DFT results

We ran r²SCAN+D3(BJ) on boron nitride (F-43m, no. 216) (uniaxial strain ∥ [001]: +1%) and found that its lowest zone-center optical phonon frequency (negative if imaginary) is 1039 cm^-1, its direction-averaged optical dielectric constant is 4.455, its long-wavelength refractive index n∞ averaged over polarisation directions is 2.111 and its optical anisotropy Δn (ne − no) is 0.013. When unstrained BN (hexagonal layered (hBN), P63/mmc) is measured, the size of the birefringence is 0.9 (single crystal, at 250 nm, optically negative, imaging spectroscopic ellipsometry). When unstrained BN (zincblende, F-43m) is measured, the electronic permittivity is 4.5 and the refractive index is 2.117 (visible range).
When Nb2NiSe2S4 (C2/m, no. 12) is calculated with r²SCAN+rVV10, the ω_max is 397 cm^-1, the average phonon frequency ⟨ω⟩ is 227 cm^-1, the Debye temperature ΘD based on the mean phonon frequency ⟨ω⟩ is 435 K, the largest phonon band gap is 0 cm^-1, the energy of zero-point lattice vibrations is 42.2 meV per atom and the specific heat capacity at constant volume cV (T = 298 K) is 0.378 J/(g K).
When LaRhCu (Pnma, no. 62) is calculated with r²SCAN, with independent particles, the k (film, λ = 365 nm) is 2.86 and the refractive index n of the film at 365 nm is 2.33.
When Ag5Pd (R32) is calculated with DFT-r2SCAN, the lowest zone-center optical phonon frequency (negative if imaginary) is 70.51 cm^-1.
We ran DFT-r2SCAN on BaAu3In (Cmcm) and found that its imaginary part of the interband dielectric function at 0.5 eV is 77, its imaginary part of the interband dielectric function at 0.75 eV is 57, its imaginary part of the interband dielectric function at 1 eV is 44, its imaginary part of the interband dielectric function at 1.25 eV is 28, its imaginary part of the interband dielectric function at 1.5 eV is 25 and its imaginary part of the interband dielectric function at 2 eV is 17.
When NH4LiBeF4 (Pna2_1, no. 33) is calculated with DFT-r2SCAN, the strongest infrared line wavenumber is 3282 cm^-1, the infrared intensity IIR of the strongest IR-active phonon is 892 km/mol, the total intensity of the IR-active modes is 5321 km/mol and the largest ωLO among the polar modes is 3462 cm^-1.
We ran DFT-r2SCAN on MgNi2RuC (P4/mmm, no. 123) and found that its E_f is -0.11 eV atom⁻¹.
When the point defect Zr(Y) in scheelite-type yttrium orthovanadate is calculated with DFT-HSE06 (remark: further charges may be stable), the transition level ε(+1/0) measured from the VBM is 3.08 eV and the transition level ε(+1/0) measured down from the CBM is 1.32 eV.
We ran r²SCAN+rVV10 with HSE06 band edges on cubic Sc2O3 (100) on a cubic CaO (100) substrate and found that its valence band step from the substrate to the film is -0.62 eV and its conduction band step from the substrate to the film is -0.25 eV.
We ran DFT-r2SCAN on gallium(III) nitride (R3m, no. 160) (at 5 gigapascals) and found that its volumetric strain is -2.384 %.
When K3Pb2US6 (C2/m) is calculated with r²SCAN+rVV10, the electron effective mass m* is 5.40 mₑ.
When fergusonite terbium niobate (110) (TbO termination above O, from the bulk band edges) is calculated with DFT-HSE06 (remark: 4f levels left out), the surface electron affinity is 1.07 eV.
When Mg2Hf3Ag2 (Cmmm) is calculated with DFT-r2SCAN, the reflectivity (450 nm) is 62 %, the reflectivity (550 nm) is 70 %, the reflectivity (633 nm) is 67 % and the reflectivity (650 nm) is 66 %.
When Ga4SnO8 (C2/m, no. 12) is calculated with DFT-r2SCAN, the volume is 11.6 A^3/atom.
When the (100) surface of Sc4Ge2O (I4/mmm) (10.3 Å film) is calculated with DFT-r2SCAN, the WF is 3.27 eV.
We ran DFT-r2SCAN on ordered BaPt2Sn1.5Ge0.5 (P-4m2, no. 115) and found that its real part of the dielectric constant at a wavelength of 633 nm is -10 and its imaginary permittivity ε″ at 633 nm is 14.
We ran DFT-r2SCAN on Cr3Ru (P4/mmm, no. 123) and found that its Fermi-level density of states is 0.89 per eV per atom.
We ran DFT-r2SCAN on Mg5Pd2In5 (C2/m) and found that its real part of the dielectric constant at a wavelength of 633 nm is -22 and its imaginary permittivity ε″ at 633 nm is 20.
We ran DFT-r2SCAN on In2WO3 (P-1, no. 2) and found that its crystal density is 7.48 g cm⁻³, its atomisation energy per atom is 5.08 eV atom⁻¹ and its total DOS at the Fermi energy is 0.11 per eV per atom.
When holes in Sr5SnSe6 (C2/m) is calculated with r²SCAN + spin-orbit coupling, the (PF/τ)_max (300 K) is 13 ×10¹⁰ W/(m K² s), the (PF/τ)_max (600 K) is 15 ×10¹⁰ W/(m K² s) and the (PF/τ)_max (900 K) is 13 ×10¹⁰ W/(m K² s).
We ran DFT-r2SCAN on Sr2Fe3O3Se2 (Pbam, no. 55) and found that its lattice vibrational free energy at 50 K is 38 meV per atom, its lattice vibrational free energy at 100 K is 35 meV per atom, its lattice vibrational free energy at 200 K is 19 meV per atom, its lattice vibrational free energy at 298 K is -8 meV per atom, its lattice vibrational free energy at 600 K is -131 meV per atom and its lattice vibrational free energy at 1000 K is -353 meV per atom.
When RaAg6F12 (R-3m, no. 166) is calculated with DFT-r2SCAN, the hull distance is 10 meV per atom, the atomisation energy per atom is 3.26 eV atom⁻¹, the crystal density is 6.49 g cm⁻³ and the formation energy per atom including spin-orbit coupling is -1.724 eV atom⁻¹.
We ran r²SCAN with HSE06 band edges on the point defect Ag(In) in AIS (R-3m, no. 166) (remark: further charges may be stable) and found that its unpaired-electron count n_unp at a net charge of 0 is 0.00, its unpaired-electron count n_unp at a net charge of -1 is 1 and its unpaired-electron count n_unp at a net charge of -2 is 0.00.
When γ′-GaSe (R-3m) is calculated with r²SCAN+D3(BJ)-ATM, the theoretical energy gap is 1.33 eV. In the lab, GaSe (ε) shows a band gap of 2.0 eV (298 K, direct).
We ran DFT-r2SCAN on a Zr3Au contact on AlAs (001) and found that its interfacial energy σ is 0.11 J m-2.
When MgAuBi (F-43m, no. 216) is calculated with r²SCAN+rVV10, the magnetic moment is 0.00 Bohr magnetons per atom.
We ran DFT-r2SCAN on the (001) surface of Ni19Ge12 (C2) (ending in 3 Ni over Ni2Ge3, 3 Ni and NiGe3) and found that its WF is 4.35 eV.
We ran DFT-r2SCAN on TiTaZn2 (P4/mmm) and found that its ρ × λ (worst axis) is 21.9 ×10⁻¹⁶ Ω m² and its transport spin polarization Pt is 1 %.
We ran DFT-r2SCAN on Ba2BiO4 (I4/mmm) and found that its elastic constant C11 is 179 GPa, its elastic constant C12 is 42.4 GPa, its elastic constant C13 is 64.5 GPa, its elastic constant C33 is 185 GPa, its elastic constant C44 is 41.8 GPa and its elastic constant C66 is 37.0 GPa.
We ran r²SCAN+rVV10 on Tb7CoI12 (R-3, no. 148) and found that its electron density-of-states effective mass is 5.0 mₑ, its conduction band effective density of states Nc at 300 K is 2.8e+20 cm⁻³, its gap to the next-higher conduction band is 0.28 eV, its hole effective mass is 2.5 mₑ, its effective hole mass for density of states calculations is 6.6 mₑ and its hole effective density of states (Nv) at 300 K is 4.2e+20 cm⁻³.
When Nb4MoSb4 (100) (I4/m, no. 87) (Sb termination above Nb) is calculated with DFT-r2SCAN, the specific surface energy is 0.97 J m-2.
When CoRh6Pt5 (Immm, no. 71) is calculated with DFT-r2SCAN, the Fermi-level density of states is 1.19 per eV per atom.